At the a hybrid's calculation of manganese's light (HSE06 ΔSCF on r2SCAN+U's structure, scaled to measurement) level, 8H-ZnS shows an energy of Mn²⁺'s emission of 2.12 eV. At the r2SCAN with HSE06 band edges level, Al_{Zr} in Mg6ZrO8 (space group Fm-3m) (in the growth that favours it most) (remark: further charges may be stable; The perfect crystal gains by a distortion that a defect or a carrier set off in another calculation, so it is probably unstable at 0 K, and these numbers are for the undistorted form; Its formation energy is below zero at every Fermi level, so either the crystal takes up this defect in bulk, or a competing phase that would limit it isn't listed) shows a formation energy with Fermi level at valence band top (charge -1) of 1.12 eV.